DFT results

At the r2SCAN+rVV10 level, amorphous Al41Si35Ba24 oxide (remark: a learned potential made the glass) shows a Born effective charge averaged over Al atoms of 2.61 e, a Born effective charge averaged over Ba atoms of 2.62 e, a Born effective charge averaged over O atoms of -1.78 e and a Born effective charge averaged over Si atoms of 3.04 e.
At the DFT (r2SCAN) level, MnCu$_{2}$SiSe$_{4}$ (space group I-42m, no. 121) shows an E$_{hull}$ of 2 meV per atom, a cohesive energy of 3.74 eV atom⁻¹ and a ρ of 5.04 g/cm³.
According to MS0, the (110) surface of Mg3IrAu2 (space group P4/mmm) (8.8 Å film) (remark: doubtful: it includes the strain energy of another functional's geometry) has a surface energy γ of 1.36 J m-2.
According to DFT (r2SCAN), KMg2ScSe2S2 (space group P-3m1) has a mean atomic volume of 24.4 Å³/atom.
According to DFT (r2SCAN), Zn$_{3}$Sr$_{2}$Si (space group Fmmm, no. 69) (remark: metallic, and in good metals electrons carry most of the heat) has a B/G of 1.54, a longitudinal wave speed c$_{L}$ of 4.32 km s⁻¹, a shear sound velocity of 2.55 km s⁻¹, a Debye velocity of 2.83 km s⁻¹, a θ$_{D}$ of 290 K and a minimum lattice thermal conductivity of 0.62 W/m·K.
According to r2SCAN+rVV10, HfCs$_{2}$Cl$_{2}$F$_{4}$ (space group C2/m, no. 12) has a shortest Hf–F distance of 1.99 Å, a shortest Hf–Cl distance of 2.49 Å and a shortest Cs–F distance of 3.12 Å.
According to DFT (r2SCAN), ordered Rb$_{2}$Mg$_{0.5}$Cd$_{0.5}$Pb (space group C2/m, no. 12) has an electron occupation of the 4p subshell per rubidium atom of 6.0, a barycentre of the filled part of the Rb 4p band referenced to the valence band edge E$_{v}$ of -12.68 eV, an electron occupation of the 4d subshell per cadmium atom of 10, a barycentre of the filled part of the Cd 4d band referenced to the valence band edge E$_{v}$ of -8.84 eV, an electron occupation of the 6s subshell per lead atom of 1.8 and a barycentre of the filled part of the Pb 6s band referenced to the valence band edge E$_{v}$ of -7.91 eV.
At the TM level, PtYP (space group P-6m2, no. 187) shows an enthalpy of formation of -1.36 eV atom⁻¹.
At the r2SCAN+rVV10 level, a-Sn$_{14.2}$In$_{12.8}$Si$_{8.5}$O$_{64.5}$ (remark: a learned potential made the glass) shows a mass density of 5.71 g/cm³.
According to r2SCAN+rVV10, a neutral vacancy on the Mg sublattice in ordered Mg$_{0.5}$Cd$_{0.5}$Te (space group I-42d, no. 122) (Mg-rich) has a change in total magnetization of 0.0 μB.
According to hybrid DFT (HSE06), CmBO$_{3}$ (space group Pnma, no. 62) has a calculated minimum direct energy gap of 5.83 eV and a calculated E$_{g}$ (with SOC) of 5.42 eV.
According to r2SCAN+SOC, Te2Se (space group R3m) (remark: The undoped crystal's own electrons and holes change the coefficient by 10 μV/K or more up to 10¹⁹ per cm³ at 600 K and up to 10²⁰ at 900 K, and the second set's often at heavier doping and lower temperature too. Those values, of which some even have their sign reversed, hang on the gap, and on giving electrons and holes the same relaxation time. r2SCAN usually makes a gap too narrow. HSE06 gives these bands a gap of 0.41 eV) has an intrinsic carrier concentration at 300 K of 2.4e+16 per cm³, an intrinsic carrier concentration at 600 K of 2.2e+18 per cm³ and an intrinsic carrier concentration at 900 K of 1.6e+19 per cm³.
At the DFT (r2SCAN) level, Au$_{2}$Sr$_{4}$BaO$_{8}$ (space group I4/mmm, no. 139) (at 300 K) shows an a-axis κ$_{ph}$ within one 100 nm crystallite of 2.7 W/m·K, a single-grain lattice thermal conductivity κ$_{l}$ (b axis, 100 nm grain) of 2.7 W/m·K and a lattice thermal conductivity κ$_{L}$ of an individual 100 nm crystallite along the c axis of 3.6 W/m·K.
According to the study of a defect (r2SCAN, against HSE06's band edges), a Cu dopant on a Mg site in ordered Mg$_{0.5}$Hg$_{0.5}$SiAs$_{2}$ (space group I-4, no. 82) has a ΔE$_{f}$ of the defect at midgap under optimal growth conditions for its formation of 0.28 eV and a defect formation energy at mid-gap on the lowest-energy site under the most favorable growth conditions of 0.28 eV.
According to r2SCAN+D4, PtTe5 (space group P-3m1) has a mean atomic volume of 29.0 Å³/atom.
According to r2SCAN+rVV10, Sr6TeSe3S2 (space group C2/m) (at 600 K) has a median mean free path of heat carriers of 19 nm, a median v$_{g}$ (heat carriers) of 2.2 km s⁻¹ and a thermal-conductivity-weighted median phonon lifetime of 8.4 ps.
According to DFT (r2SCAN), ordered MgZnSi$_{0.5}$Ge$_{0.5}$O$_{4}$ (space group Cm, no. 8) has an electron effective mass of 0.35 m_e.
According to DFT (r2SCAN), Zn$_{9}$Au$_{2}$Y$_{3}$ (space group Immm, no. 71) has a C11 of 162 GPa, a C12 of 77.0 GPa, a C13 of 49.2 GPa, a C22 of 120 GPa, a C23 of 71.3 GPa and a C33 of 172 GPa.
At the LAK level, olivine-type Mg$_{2}$GeSe$_{4}$ shows a calculated band-gap energy of 2.08 eV. As measured, Mg2GeSe4 (Pnma) has a band gap of 2.02 eV (orthorhombic, single crystal).
At the DFT (r2SCAN) level, Pt$_{4}$SrGe$_{2}$ (space group P4$_{2}$/mnm, no. 136) (remark: metallic, and in good metals electrons carry most of the heat) shows a B/G of 2.98, a longitudinal wave speed c$_{L}$ of 4.13 km s⁻¹, a shear sound velocity of 1.99 km s⁻¹, a Debye velocity of 2.24 km s⁻¹, a θ$_{D}$ of 255 K and a minimum lattice thermal conductivity of 0.66 W/m·K.
At the DFT (r2SCAN) level, Ru$_{2}$WTiSi$_{4}$ (space group P2/m, no. 10) (on the lattice of TiWNi2Si4) shows a mean distance to the closest neighbouring atom of 2.434 Å and a ⟨d$_{NN}$⟩ (Ru site, 6-fold coordination) of 2.438 Å.
At the DFT (r2SCAN) level, Sr8Mn2FeN8 (space group C2/m) shows a magnetic moment at the Mn site of 1.21 μB and a magnetic moment at the Fe site of -2.50 μB.
According to DFT (r2SCAN), YInWO6 (space group P42nm) has an E$_{hull}$ of 68 meV per atom, a cohesive energy of 6.13 eV atom⁻¹, a ρ of 6.90 g/cm³ and a formation energy per atom including spin-orbit coupling of -2.622 eV atom⁻¹.
According to r2SCAN+U+rVV10, V$_{2}$Ni$_{3}$O$_{8}$ (space group Cmce, no. 64) has a mean atomic volume of 10.6 Å³/atom. Experiment gives it a volume of 10.65 Å³/atom (diffraction).
According to r2SCAN+SOC, HfLiNaCl$_{6}$ (space group P-31c, no. 163) has a magnitude of the valence-band spin splitting of 0.00 meV, a coefficient α of the SOC-induced valence-band spin splitting of 0.00 eV Å, a conduction-band spin splitting Δ$_{c}$ of 0.00 meV and a conduction-band spin-splitting constant α of 0.00 eV Å.
At the r2SCAN+rVV10 level, RbFeSeS (space group C2/m) shows an E$_{hull}$ of 2 meV per atom, a cohesive energy of 3.87 eV atom⁻¹ and a ρ of 3.83 g/cm³.
According to DFT (r2SCAN), Ca$_{4}$SiP$_{4}$ (space group P-43n, no. 218) has a DOS effective mass m$_{d}$* of the conduction band of 1.7 m_e, a N$_{C}$ (300 K) of 5.4e+19 per cm³, an energy offset of the second conduction band from the first of 0.00 eV, a m$_{h}$* of 1.3 m_e, a valence band DOS mass of 2.3 m_e and a hole effective density of states (Nv) at 300 K of 8.9e+19 per cm³.
At the r2SCAN+rVV10 with HSE06 band edges level, rhombohedral MoS$_{2}$(0001) covered by ZnAl$_{2}$Se$_{4}$(100) shows a VBM of ZnAl$_{2}$Se$_{4}$ relative to MoS$_{2}$ of -1.65 eV and a CBM of ZnAl$_{2}$Se$_{4}$ relative to MoS$_{2}$ of 0.172 eV.
According to DFT (r2SCAN), Ni$_{12}$Lu$_{2}$As$_{7}$ (space group P-6, no. 174) has an average QTAIM charge of Lu of 1.70 e, an average QTAIM charge of Ni of 0.03 e and an average QTAIM charge of As of -0.54 e.
According to PET-MAD-S 1.6 (machine-learned potential), Na$_{4}$Br$_{3}$F (space group Pm-3m, no. 221) (remark: doubtful: the cell and its end members may not have kept one structure) has an energy relative to the composition-weighted average of NaF and NaBr in their Fm-3m forms of 138.5 meV per atom.
According to r2SCAN+D3(BJ), PbP (space group P-3m1, no. 164) has a mean atomic volume of 23.9 Å³/atom.
At the DFT (r2SCAN) level, Sn$_{2}$IrY (space group Cmcm, no. 63) shows an electron occupation of the 5p subshell per tin atom of 2.7 and a barycentre of the filled part of the Sn 5p band referenced to the Fermi energy of -3.86 eV.